Compound & Space group & Theory & Result & expt. \\
\hline
TaP (001) (I4_1md)/HfGeO4 (001) (I4_1/a) interface & - & r²SCAN+rVV10 & smallest cross-interface atomic separation 2.08 Å & - \\
F3PS4Sn3 & No. 146 & r²SCAN & bulk/shear modulus ratio 1.78; longitudinal wave speed cL 2.31 km s⁻¹; S-wave velocity VS 1.31 km s⁻¹; average sound velocity 1.45 km s⁻¹; Debye temperature (ΘD) 146 K; κ_min 0.31 W/(m·K) & - \\
GeSe4Sr2 & No. 40 & HSE & calculated direct band gap 2.70 eV; calculated band gap with SOC 2.58 eV & band gap 2.0 eV (optical) \\
CuLi3Te2 & No. 72 & r²SCAN shifted to the HSE06 gap & na(589 nm) 2.79; refractive index nb at 589 nm 2.78; refractive index along the c axis at 589 nm 2.73 & - \\